## PbF2 (Fm-3m), at 20 GPa
PET-OMAD-S (machine-learned potential) results
lowest optical phonon at the zone centre (negative if imaginary): 212.3 cm⁻¹
mean linear thermal expansion coefficient at 300 K: 6.037 10⁻⁶/K
mean Grüneisen parameter at 300 K: 1.152
heat capacity at constant pressure at 300 K: 67.92 J/(mol K)
entropy at 298.15 K: 91.26 J/(mol K)
experiment: PbF2 (beta, Fm-3m) at ambient pressure: standard entropy 114.43 J/(mol K); PbF2 (fluorite, Fm-3m) at ambient pressure: Grüneisen parameter 0.8 (low-temperature limit); PbF2 (β, Fm-3m) at ambient pressure: linear thermal expansion coefficient 29 10⁻⁶/K (300 K), heat capacity 74.266 J/(mol K) (298.15 K)

## Al₂GaInN₄ (P4̄2m, No. 111)
PET-OMAD-S (machine-learned potential) results
lowest optical phonon at the zone centre (negative if imaginary): 140.7 cm⁻¹
mean linear thermal expansion coefficient at 300 K: 3.280 10⁻⁶/K
mean Grüneisen parameter at 300 K: 0.705
heat capacity at constant pressure at 300 K: 138.16 J/(mol K)
entropy at 298.15 K: 122.88 J/(mol K)

## alpha-Zr (P6₃/mmc, No. 194)
GGA-PBEsol results
lowest optical phonon at the zone centre (negative if imaginary): 69.35 cm⁻¹
mean linear thermal expansion coefficient at 300 K: 5.400 10⁻⁶/K
mean Grüneisen parameter at 300 K: 0.868
heat capacity at constant pressure at 300 K: 25.00 J/(mol K)
entropy at 298.15 K: 40.92 J/(mol K)
experiment: linear thermal expansion coefficient 5.8 10⁻⁶/K (hexagonal, 273 to 373 K), Grüneisen parameter 0.92 (298 K, heat capacity taken from Debye model, expansion and bulk modulus), heat capacity 25.6 J/(mol K) (hcp, 293 K), standard entropy 9.5 cal/(mol K) (298 K)

## antiperovskite InTi₃C (Pm3̄m, No. 221)
PET-OMAD-S (machine-learned potential) results
lowest optical phonon at the zone centre (negative if imaginary): 163.4 cm⁻¹
mean linear thermal expansion coefficient at 300 K: 7.500 10⁻⁶/K
mean Grüneisen parameter at 300 K: 1.403
heat capacity at constant pressure at 300 K: 105.90 J/(mol K)
entropy at 298.15 K: 121.60 J/(mol K)

## L21 AlRu₂Nb, at 9 GPa
PET-OMAD-S (machine-learned potential) results
lowest optical phonon at the zone centre (negative if imaginary): 223.2 cm⁻¹
mean linear thermal expansion coefficient at 300 K: 5.607 10⁻⁶/K
mean Grüneisen parameter at 300 K: 1.697
heat capacity at constant pressure at 300 K: 89.76 J/(mol K)
entropy at 298.15 K: 96.72 J/(mol K)

## AlCuPt (Imm2, No. 44)
GGA-PBEsol results
lowest optical phonon at the zone centre (negative if imaginary): 123.7 cm⁻¹
mean linear thermal expansion coefficient at 300 K: 11.57 10⁻⁶/K
mean Grüneisen parameter at 300 K: 2.236
heat capacity at constant pressure at 300 K: 71.82 J/(mol K)
entropy at 298.15 K: 98.94 J/(mol K)

## chalcopyrite GaLiTe₂, at 1 GPa
GGA-PBEsol results
lowest optical phonon at the zone centre (negative if imaginary): 38.63 cm⁻¹
mean linear thermal expansion coefficient at 300 K: 7.336 10⁻⁶/K
mean Grüneisen parameter at 300 K: 0.554
heat capacity at constant pressure at 300 K: 92.64 J/(mol K)
entropy at 298.15 K: 152.28 J/(mol K)
experiment: GaLiTe2 (chalcopyrite, I-42d) at ambient pressure: linear thermal expansion coefficient 9.8 10⁻⁶/K (303 to 563 K, variable-temperature powder XRD)

## AlB2-type HfB₂, at 10 GPa
PET-OMAD-S (machine-learned potential) results
lowest optical phonon at the zone centre (negative if imaginary): 444.9 cm⁻¹
mean linear thermal expansion coefficient at 300 K: 5.983 10⁻⁶/K
thermal expansion coefficient across the c axis at 300 K: 4.552 10⁻⁶/K
thermal expansion coefficient along the c axis at 300 K: 8.844 10⁻⁶/K
mean Grüneisen parameter at 300 K: 1.640
heat capacity at constant pressure at 300 K: 48.87 J/(mol K)
experiment: HfB2 (P6/mmm) at ambient pressure: linear thermal expansion coefficient 6.39 10⁻⁶/K (polycrystal, in the basal plane, 298 to 1023 K, high-temperature X-ray diffraction), linear thermal expansion coefficient 6.81 10⁻⁶/K (along c, 300 to 1000 K, X-ray diffraction), heat capacity 11.89 cal/(mol K) (293 K); HfB2 (hexagonal, P6/mmm) at ambient pressure: linear thermal expansion coefficient 6.6 10⁻⁶/K

## Au₄Sc (I4/m, No. 87)
GGA-PBEsol results
lowest optical phonon at the zone centre (negative if imaginary): 77.66 cm⁻¹
mean linear thermal expansion coefficient at 300 K: 13.12 10⁻⁶/K
mean Grüneisen parameter at 300 K: 2.629
heat capacity at constant pressure at 300 K: 125.45 J/(mol K)
entropy at 298.15 K: 212.45 J/(mol K)

## Ga₃P₂As (I4̄m2, No. 119)
PET-OMAD-S (machine-learned potential) results
lowest optical phonon at the zone centre (negative if imaginary): 77.53 cm⁻¹
mean linear thermal expansion coefficient at 300 K: 5.415 10⁻⁶/K
mean Grüneisen parameter at 300 K: 0.669
heat capacity at constant pressure at 300 K: 135.06 J/(mol K)
entropy at 298.15 K: 175.20 J/(mol K)

## ZrHfO4 (I41/a)
GGA-PBEsol results
lowest optical phonon at the zone centre (negative if imaginary): 85.74 cm⁻¹
mean linear thermal expansion coefficient at 300 K: 10.70 10⁻⁶/K
thermal expansion coefficient across the c axis at 300 K: 8.958 10⁻⁶/K
thermal expansion coefficient along the c axis at 300 K: 14.18 10⁻⁶/K
mean Grüneisen parameter at 300 K: 2.151
heat capacity at constant pressure at 300 K: 116.04 J/(mol K)

## L12 Pd3Sn (Pm-3m)
PET-OMAD-S (machine-learned potential) results
lowest optical phonon at the zone centre (negative if imaginary): 114.2 cm⁻¹
mean linear thermal expansion coefficient at 300 K: 12.97 10⁻⁶/K
mean Grüneisen parameter at 300 K: 2.490
heat capacity at constant pressure at 300 K: 99.04 J/(mol K)
entropy at 298.15 K: 152.32 J/(mol K)
experiment: linear thermal expansion coefficient 12.8 10⁻⁶/K (293 K)